| Compound | Space group | Theory | Bulk modulus [GPa] | observed |
|---|---|---|---|---|
| rhombohedral Ni7MnS16 | R-3 | r²SCAN | 88 | - |
| monoclinic Ra2CoSi2O7 | C2/c | r2SCAN+U | 82 | - |
| monoclinic Mg3CdZnSeTe4 | Cm | r²SCAN | 41 | - |
| MoIrSi | Pnma | PET-OMat-S (machine-learned potential) | 259 | - |
| orthorhombic Pd4PtIn | Cmmm | r²SCAN | 181 | - |
| CsI3 | Pnma | r2SCAN+rVV10 | 11 | bulk modulus 5 GPa (high-pressure X-ray diffraction) |
| orthorhombic HfVAs | Pnma | r²SCAN | 137 | - |
| Li5NCl2 | R-3m | r²SCAN | 40 | - |